| crystal | symmetry | case | functional | remark | result | lab value |
|---|---|---|---|---|---|---|
| Li5Ga2Al3O10 | R3m | - | r²SCAN | - | cell volume per atom 8.4 Å3/atom | - |
| WAlO4 | C2/m | - | r²SCAN+D4 with independent particles and r²SCAN+D4's gap, where absorption reaches 1 per μm | by direct transitions alone, 0.11 eV above the indirect gap | absorption onset (α = 1 μm⁻¹) 1.53 eV | - |
| perovskite KMgF3 | Pm-3m | +0.8% biaxial strain in the (001) plane | PBEsol | - | lowest optical phonon frequency at Γ (imaginary shown as negative) 137.8 cm^-1; average lattice thermal conductivity at 300 K 5.676 W/(m·K); κ_lat ⊥ c at 300 K 5.471 W/(m·K); κL along the c axis at 300 K 6.086 W/(m·K); lattice thermal conductivity (κxx + κyy + κzz)/3 at 300 K with one isotope per element 5.723 W/(m·K) | unstrained KMgF3 (Pm-3m): thermal conductivity = 10 W/(m K) (295 K) |
| EuRbS2 | R-3m | - | PBE | - | ρ 4.26 g/cm3; E_compound − E_competing phases -48 meV per atom; atomization energy per atom 3.81 eV/atom; DOS at the Fermi level 1.10 per eV per atom | - |
| HfCuGeP | P4/nmm | - | r²SCAN | - | cell volume per atom 15.4 Å3/atom | - |
| TiSiC2 | P3m1 | - | PBEsol | - | cell volume per atom 11.5 Å3/atom | - |
| Rb2PdH3 | Immm | - | r²SCAN+rVV10, for the best-conducting or the mean polarisation | - | photon energy for an interband contribution of 1 to the imaginary permittivity (light polarized along the best-conducting direction or polarization-averaged) 0.85 eV; energy of the first plasmon for the polarisation of highest conductivity or averaged over polarisations 3.51 eV | - |
| AgHF2 | R-3m | - | PBE | - | lowest optical phonon frequency at Γ (imaginary shown as negative) 101.3 cm^-1; average electronic part of the relative permittivity 2.333; n_avg (long-wavelength limit, mean over directions) 1.527 | - |
| BeTlF3 | Pnma | - | r²SCAN+rVV10 | - | cell volume per atom 14.8 Å3/atom | - |
| Sr2In | I4/mmm | - | PBEsol | - | formation energy from the elements -0.32 eV/atom | - |
| NdAsO4 | I41/a | - | r²SCAN | - | ρ 6.16 g/cm3; E_compound − E_competing phases -186 meV per atom | - |
| ScInAl2N4 | R3m | - | PBEsol | - | hole conductivity effective mass (directional harmonic mean) 0.693 m0; GH 139.3 GPa; isotropic Young's modulus in the Voigt–Reuss–Hill (VRH) scheme 345.9 GPa; elastic stiffness coefficient c11 430.5 GPa; elastic stiffness coefficient c12 138.8 GPa | - |
| V2LuLaO8 | I-4m2 | - | r²SCAN | doubtful | hole conductivity effective mass (directional harmonic mean) 1.596 m0 | - |
| Ge, doped with 10^20.27 cm⁻³ Ga, grown at 720 °C | - | - | VASP (PBEsol with hybrid band edges) | in holes, at the solubility limit | base-10 logarithm of the doping limit per cm³ 20.51 | - |
| La2NiO4 | I4/mmm | - | r²SCAN+U fit to orders | - | width of the magnon spectrum from mapping the energies of magnetic orders onto a spin model 128 meV; Weiss constant from a fit to ordered spin states -580 K; magnon velocity vm by energy-mapping analysis 52.8 km s⁻¹; molecular-field Néel point (fit to ordered spin states) 505 K | La2NiO4 (phase not stated): Curie-Weiss temperature = -500 K (approximate, high-temperature Curie-Weiss fit, magnetic susceptibility) |
| K3AlO3 | C2/m | - | r²SCAN | - | ρ 2.66 g/cm3; atomization energy per atom 4.27 eV/atom | - |
| Co2O5P | P-1 | - | r²SCAN+U | - | largest site-resolved magnetic moment 2.94 μ_B; saturation magnetisation μ_0M_s 0.14 T; magnetic energy difference ΔE = E_other − EFM (lowest-energy other order) -36 meV per magnetic atom | - |
| AlGa2P3 | P3m1 | - | PBEsol | without LO-TO splitting | highest-frequency Γ mode without LO–TO splitting 439 cm^-1 | - |
| Rb2CdP2O7 | P21/c | - | r²SCAN+rVV10 | - | formation energy from the elements -2.35 eV/atom | - |
| WTa4C5 | I4/m | (100) surface plane, d_slab = 3.5 Å | PBE | - | surface energy γ 2.22 J m⁻² | - |
| 2H-AgGaO2 | P63/mmc | - | PET-OMAD-S (machine-learned potential) | - | cell volume per atom 11.9 Å3/atom | AgGaO2 (Pna21): volume = 13.59 Å³/atom (293 K, diffraction) |
| Li4Fe2O9 | P1 | - | PBE | - | ρ 2.60 g/cm3; E_compound − E_competing phases 87 meV per atom; atomization energy per atom 4.26 eV/atom | - |
| K2NaTlF6 | Fm-3m | - | HSE06 | - | theoretical band gap 5.70 eV | - |
| c-BN | - | uniaxially strained by +3.6% along [001] | r²SCAN | - | theoretical Eg^dir 9.181 eV | BN (hexagonal layered, P63/mmc): smallest direct gap = 6.36 eV (film, 300 K, photocurrent excitation spectroscopy) |